Calculated properties

With r²SCAN, we obtain for MoIrNi (space group P2_1/m) (-0.5% biaxial strain in the (001) plane) a volume per atom of 13.3 Å³/atom.
Calculations on LiBiMnF6 (space group P-31c) with r2SCAN+U yield a dNN(Li–F) of 2.03 Å, a dNN(Mn–F) of 2.11 Å and a dNN(Bi–F) of 2.29 Å.
Calculations on Co3Ni4Rh (space group C2/m) with r²SCAN yield a g(EF) of 0.95 per eV per atom.
With r2SCAN with HSE06 band edges, we obtain for the V_Ag defect in silver hexaselenohypodiphosphate (space group P2_12_12_1) (site 4a at 0.23 0.29 0.37, in the growth that favours it most) (remark: From another starting structure this defect rearranged the whole cell, so a lower form exists, its energies are upper limits, and its levels may be wrong) a ΔHf (EF = E_VBM + Eg/2) of -0.37 eV.
Calculations on MgRhIrAl (space group F-43m) with r²SCAN yield a 11 component of the elastic stiffness tensor in Voigt notation of 331 GPa, a 12 component of the elastic stiffness tensor in Voigt notation of 120 GPa and a 44 component of the elastic stiffness tensor in Voigt notation of 113 GPa.
Calculations on the (100) surface of Ca3Si2P4 (space group P2_1/c) (outermost layer Ca (out of CaSi), subsurface half a plane of P, Si, 2 Ca, Si (out of CaSi) and P, from the bulk band edges) with r²SCAN yield a surface electron affinity χ of 0.67 eV.
With r²SCAN, we obtain for CaLaAgGa (space group F-43m) a volume per atom of 26.1 Å³/atom.
With AFQMC, we obtain for spinel trigermanium tetranitride (on the r2SCAN structure) (remark: in a supercell of 14 atoms, carried to the infinite crystal by the RPA) a volume per atom of 9.9 Å³/atom.
With r2SCAN+rVV10 shifted to the HSE06 gap, we obtain for C16H6Cu2N16 (space group P21/c) an energy at which direct absorption first reaches 1 per micrometre of 3.08 eV, a computed E_onset − Eg of 0.04 eV, an energy at which direct absorption first reaches 10 per micrometre of 3.09 eV, a direct absorption coefficient at 589 nm of 0.00 per μm and an ideal solar cell efficiency for a 0.5 μm thick absorber with direct absorption only of 3.4 %.
With r2SCAN + spin-orbit coupling, we obtain for conduction-band electrons in lithium aluminium chloride (space group P2_1/c) a Seebeck coefficient at 900 K and a carrier concentration of 1e+18 cm⁻³ of -546 uV/K, a Seebeck coefficient at 900 K and a carrier concentration of 1e+19 cm⁻³ of -349 uV/K and a Seebeck coefficient at 900 K and a carrier concentration of 1e+20 cm⁻³ of -165 uV/K.
Calculations on ordered Ba1.5Sr0.5MgSi2O7 (space group Cm) with r²SCAN yield a formation energy of -3.23 eV/atom.
Calculations on ordered MgSe0.125Te0.875 (space group Fmm2) with MACE-MPA-0 (machine-learned potential) (remark: without LO-TO splitting) yield a maximum zone-center phonon frequency (no LO-TO splitting) of 255 1/cm.
Calculations on Pd3Cu2Ge (space group Cmmm) (-3% uniaxial strain along [010]) with SOGGA yield a volume per atom of 13.2 Å³/atom.
With GW (G0W0@HSE06), we obtain for CrGaF6 (space group R-3) (on the lattice of CrAlF6) a computed E_gap of 8.09 eV.
With r2SCANh, we obtain for BaEr2ZnO5 (space group Pnma) an a-axis length of 12.203 Å, a b-axis length of 5.651 Å and a c-axis lattice parameter of 6.985 Å. When it is measured, a = 7.045, b = 12.298, c = 5.694 Å (orthorhombic green phase (BaY2CuO5 type), (Pbnm setting, x-ray powder Rietveld refinement, on the paper's own axes).
Calculations on lutetium monosilicate (space group P2_1/c) with r²SCAN yield a Lu a-axis RMS displacement at 298 K of 0.067 Å, a root mean square displacement (RMSD) of Lu along the crystallographic b axis at 298 K of 0.061 Å, a root mean square atomic displacement (Lu, ∥ c, 298 K) of 0.068 Å, a Si a-axis RMS displacement at 298 K of 0.062 Å, a root mean square displacement (RMSD) of Si along the crystallographic b axis at 298 K of 0.055 Å and a root mean square atomic displacement (Si, ∥ c, 298 K) of 0.064 Å.
Calculations on the H_i defect in AgZnAlF6 (space group P-31c) (in the growth that favours it most) with r2SCAN with HSE06 band edges yield a ΔHf (EF = E_VBM + Eg/2) of 1.91 eV.
Calculations on BaLa2In3 (space group P4/mmm) with r²SCAN yield a width of the hyperbolic region of 0.00 eV and an average interband dielectric loss factor ε″ over the 800–2500 nm band of 34.
Calculations on non-crystalline La0.58Hf0.42O1.71 with r2SCAN with HSE06's shift (remark: a learned potential made the glass) yield a computed optical gap E_opt from Tauc extrapolation of 5.284 eV and a RI at 633 nm of 2.064.
Calculations on the (11-20) surface of silver indium ditelluride (space group P3m1) (9.1 Å film) with r²SCAN (remark: doubtful: it includes the strain energy of another functional's geometry) yield a surface energy of 0.15 J/m².
With GGA-PBEsol, we obtain for CaY2InO (space group P4/mmm) a second-order elastic constant C33 of 133.1 GPa, a second-order elastic constant C44 of 58.16 GPa, a Drude plasma energy ħω_p averaged over directions of 3.007 eV, a free-carrier plasma energy in the ab plane of 3.269 eV, a Drude ħω_p (c-axis component) of 2.400 eV and an orientation-averaged ρλ product of 23.38 10⁻¹⁶ Ω m².
With r2SCAN shifted to the HSE06 gap, we obtain for Na3Sc3RhO8 (space group R-3m) a static refractive index n(0) of 2.00, a clamped-ion dielectric permittivity ε(∞) of 3.98, a real part of the complex refractive index at 589 nm of 1.91, an optical birefringence (λ → ∞) of 0.257, a refractive-index anisotropy at 589 nm of 0.350 and an energy at which direct absorption first reaches 1 per micrometre of 1.87 eV.
Calculations on the interface between a-Si0.8B0.2O1.9 and 4H-SiC with r2SCAN with hybrid band edges (remark: a learned potential made the glass) yield a valence band discontinuity ΔEv (positive if higher in the semiconductor) of 3.573 eV.
Calculations on 4H-SiC(000-1) with a Pd2As overlayer with r2SCAN with HSE06 band edges (remark: this method failed its lab check) yield an electron injection barrier of 0.85 eV and a hole injection barrier of 2.28 eV.